First-principles data

## KDP-type ammonium dihydrogen arsenate
r2SCAN meta-GGA results
electron mass (in the ab plane): 0.51 m_e
electron mass (along c): 0.61 m_e

## BeMnGeSiAs₄ (I4̄, #82)
r2SCAN meta-GGA results
lowest optical phonon at the zone centre (negative if imaginary): 91.20 cm⁻¹

## perovskite VYO₃ (Pnma, #62), selenium atom occupying an oxygen lattice site (Se_O) (5-fold site), site fraction 1/24
r2SCAN+rVV10 results
remark: doubtful: it includes the strain energy of another functional's geometry
substitution energy: 5.93 eV

## C₁₅H₂₀O₄S (P1̄, #2)
r2SCAN+rVV10 shifted to the HSE06 gap results
refractive index at long wavelengths: 1.67
electronic permittivity: 2.80
refractive index at 589 nm: 1.70
birefringence at long wavelengths: 0.151
birefringence at 589 nm: 0.168
Abbe number: 41

## SrIn3 (Cmcm)
r2SCAN meta-GGA results
interband ε2 (3 eV): 13
interband ε2 (5 eV): 3.2

## CaPb2O2Cl2, In substituting for Pb in a sheet, 1 in 10
DFT (PBEsol) results
remark: doubtful
electron affinity: 4.27 eV

## Ag2Ga5 (C2/m)
r2SCAN meta-GGA results
width of hyperbolic range: 0.00 eV
mean interband ε2 from 800 to 2500 nm: 63

## Cr₃MnCu₂Se₈ (R3̄m, #166), at a temperature of 600 K
r2SCAN meta-GGA results
remark: metallic, and in good metals electrons carry most of the heat; the lattice part leaves out scattering by electrons, so may be too high
lattice thermal conductivity within one 100 nm grain (a): 3.1 W/(m K)
lattice thermal conductivity within one 100 nm grain (b): 3.1 W/(m K)
lattice thermal conductivity within one 100 nm grain (c): 2.9 W/(m K)

## Sc₄SrSi₅O₁₇ (P2₁/m, #11)
an estimate of Ce³⁺'s light (r2SCAN+U ΔSCF and a learned potential's force constants) results
estimated Stokes shift of Ce³⁺: 0.72 eV
estimated width of each of Ce³⁺'s two emission bands at 300 K: 340 meV

## NbTaCu₆Te₈ (P4̄m2, #115), wavelength: 270
HSE06 with independent particles, at long wavelengths results
long-wave refractive index by independent particles on HSE06's bands: 2.98
long-wave birefringence by independent particles on HSE06's bands: 0.000

## IrLa₈Ge₂ (C2/m, #12)
r2SCAN meta-GGA results
net moment: 0.00 μB per atom

## CuMgY₂ (P4/mmm, #123)
r2SCAN meta-GGA results
elastic constant (C11): 93.7 GPa
elastic constant (C12): 36.1 GPa
elastic constant (C13): 41.0 GPa
elastic constant (C33): 63.6 GPa
elastic constant (C44): 40.4 GPa
elastic constant (C66): 27.0 GPa

## Pd₃Ta₂Se₈ (Pbam, #55), palladium-on-tantalum antisite (Pd_Ta)
HSE06 hybrid DFT results
remark: further charges may be stable
transition level above valence band (+1/0): 0.38 eV
transition level below conduction band (+1/0): 0.86 eV
transition level above valence band (0/-1): 0.70 eV
transition level below conduction band (0/-1): 0.53 eV
transition level above valence band (-1/-2): 1.21 eV
transition level below conduction band (-1/-2): 0.02 eV

## K2Al2Si3O10 (Fdd2)
r2SCAN meta-GGA results
strongest Raman line: 455 cm-1
strongest Raman line percent of area: 18
strongest Raman line efficiency: 13 ×10⁻⁹ per cm per sr
total Raman efficiency: 71 ×10⁻⁹ per cm per sr
mean electronic permittivity: 2.29

## TlIBr (I4/mmm, #139)
r2SCAN+rVV10 results
electrons per atom (filled shells, Tl 6s): 2.0
band centre from the valence band top (filled shells, Tl 6s): -3.57 eV
electrons per atom (filled shells, Tl 6p): 0.9
electrons per atom (filled shells, I 5p): 5.0
band centre from the valence band top (filled shells, I 5p): -1.73 eV
electrons per atom (filled shells, Br 4p): 5.3

## Ni₃Na₂O₆ (P1̄, #2)
r2SCAN+U results
magnetisation: 0.20 T
spin polarisation at Fermi level: 100 %

## ZnCu₂Ni (P4/mmm, #123)
r2SCAN meta-GGA results
mean Bader basin volume (Ni): 11.8 Å³
mean Bader basin volume (Cu): 11.5 Å³
mean Bader basin volume (Zn): 11.1 Å³

## R-3m Tl2O(0001) on Pm-3m CsBr(110)
r2SCAN+rVV10 with HSE06 band edges results
valence offset (film less substrate): 1.29 eV
conduction offset (film less substrate): -3.31 eV

## anatase HfO2 (I41/amd), -2% uniaxial strain along [001]
DFT (PBEsol) results
remark: without LO-TO splitting
top optical phonon: 650 cm⁻¹
experimental value: unstrained HfO2 (P21/c): highest zone-centre phonon = 773 cm⁻¹ (Raman scattering)

## TaMoN(001) on a δ-NbN(100) substrate
r2SCAN+rVV10 results
work of separation: 3.55 J/m²
shortest distance across: 2.23 Å
contact potential: -0.501 eV

## InPtGe (R3̄m, #166)
r2SCAN meta-GGA results
states at the Fermi level per eV per atom of its element (Pt 5d): 0.16
states at the Fermi level per eV per atom of its element (In 5s): 0.065
states at the Fermi level per eV per atom of its element (In 5p): 0.27
states at the Fermi level per eV per atom of its element (Ge 4s): 0.047
states at the Fermi level per eV per atom of its element (Ge 4p): 0.37

## ZnMoZrHf (P4mm, #99)
r2SCAN meta-GGA results
mean Bader basin volume (Hf): 15.8 Å³
mean Bader basin volume (Zr): 15.7 Å³
mean Bader basin volume (Mo): 22.3 Å³
mean Bader basin volume (Zn): 19.9 Å³

## Bi₄SnSr₂ (P4̄m2, #115)
r2SCAN+rVV10 results
nearest neighbours (Sn–Bi): 2.98 Å
nearest neighbours (Bi–Bi): 3.28 Å
nearest neighbours (Sr–Bi): 3.44 Å

## WHf₂Te₂ (001) surface (I4/mmm, #139)
r2SCAN+rVV10 results
surface energy: 0.25 J/m²

## AlIr₄Mg₃Y₁₆ (R3m, #160)
r2SCAN meta-GGA results
net moment: 0.08 μB per atom

## Mg₃SrBr₈ (R3̄m, #166)
r2SCAN+rVV10 shifted to the HSE06 gap results
refractive index at long wavelengths: 1.81
electronic permittivity: 3.29
refractive index at 589 nm: 1.85
birefringence at long wavelengths: 0.030
birefringence at 589 nm: 0.032
Abbe number: 35

## melt-quenched amorphous ZrO₂–TiO₂–SiO₂ (58 mol% ZrO₂, 30 mol% TiO₂, 12 mol% SiO₂)
r2SCAN+rVV10 results
remark: a learned potential made the glass; this method failed its lab check; its conductivities tend to be low
Allen-Feldman thermal conductivity at 300 K: 1.01 W/(m K)
thermal diffusivity at 300 K: 0.404 mm²/s

## MnZnPbF₆ (P3̄1c, #163)
r2SCAN+U results
energy above hull: 22 meV/atom
density: 5.45 g/cm³
formation energy with spin-orbit coupling: -2.648 eV/atom

## SnP4O11 (P21/c)
r2SCAN meta-GGA results
field gradient Vzz (Sn): 7.54 ×10²¹ V/m²
field gradient's asymmetry (Sn): 0.71

## epsilon-FeSi-type nickel monosilicide
r2SCAN meta-GGA results
density: 6.48 g/cm³
energy above competing phases: 108 meV/atom
cohesive energy: 5.03 eV/atom
states at Fermi level: 0.30 per eV per atom
experimental value: NiSi (Pnma): density = 5.93 g/cm³

## Cs2ThAt6 (Fm-3m)
r2SCAN+rVV10 shifted to the HSE06 gap results
onset of direct absorption at 10 per μm: 3.69 eV
direct absorption at 589 nm: 0.00 per μm
efficiency of an ideal solar cell 0.5 μm thick by direct absorption: 1.2 %

## TiHfN₂ (P4/mmm, #123)
Eliashberg theory (on r2SCAN's linear response, with PBEsol's spin-orbit correction) results
Sommerfeld coefficient γ in r2SCAN, with any correction for spin-orbit coupling: 7.74 mJ/(mol K²)
superconducting temperature by anisotropic Eliashberg theory in r2SCAN, with any correction for spin-orbit coupling: 18.1 K
electron-phonon coupling λ: 1.04
superconducting temperature by isotropic Eliashberg theory: 16.1 K
spread of the superconducting gap over the Fermi surface in r2SCAN, with any correction for spin-orbit coupling: 64 %
London penetration depth without defects in r2SCAN, with any correction for spin-orbit coupling: 36 nm